Q: What does MACE-MPA-0 (machine-learned potential) give for trigonal MgLaNi2Sn2 (P-3m1) (remark: without LO-TO splitting)?
A: The highest Γ-point phonon frequency is 236 cm^-1.

Q: What does rVV10 give for Hf3TiSe5Te3 (P3m1) (remark: without LO-TO splitting)?
A: The highest Γ-point phonon frequency is 260 cm^-1.

Task: estimate the DFT-HSE06 result for tetragonal Ir3Si (P4/mmm) (remark: without LO-TO splitting).
Answer: highest Γ-point phonon frequency 414 cm^-1

Q: What does MACE-MPA-0 (machine-learned potential) give for Cs2NaFeCl6 double perovskite (Fm-3m) (sheared by +1.5% between the [001] and [110] axes) (remark: without LO-TO splitting)?
A: The highest Γ-point phonon frequency is 254 cm^-1.
Experimentally, unstrained Cs2NaFeCl6 (Fm-3m) has a highest zone-centre phonon of 299.7 cm⁻¹ (single crystal, 110 K, polarised Raman scattering).

Q: What does PET-MAD-S 1.6+D3(BJ) (machine-learned potential) give for tetragonal BeZnGe2N4 (I-4) (remark: without LO-TO splitting)?
A: The highest Γ-point phonon frequency is 779 cm^-1.

Q: What does EAM (force field) give for rhombohedral PtAl4 (R-3m) (remark: doubtful: it relaxed to a cell whose proportions differ from the given one's by over 8%; without LO-TO splitting)?
A: The highest Γ-point phonon frequency is 303 cm^-1.

Q: What does DFT-r2SCAN give for hexagonal AuGaO2 (P6_3/mmc) (remark: without LO-TO splitting)?
A: The highest Γ-point phonon frequency is 711 cm^-1.

Q: What does r²SCAN+U give for SrCo2SbF8 (P-1) (remark: has imaginary modes; without LO-TO splitting)?
A: The highest Γ-point phonon frequency is 405 cm^-1.

Q: What does DFT-PBEsol give for SrYAu2Zn2 (P-3m1) (remark: without LO-TO splitting)?
A: The highest Γ-point phonon frequency is 180 cm^-1.

Task: estimate the SevenNet-0 (machine-learned potential) result for monoclinic Cu2CdGeSTe3 (Cm) (remark: without LO-TO splitting).
Answer: highest Γ-point phonon frequency 285 cm^-1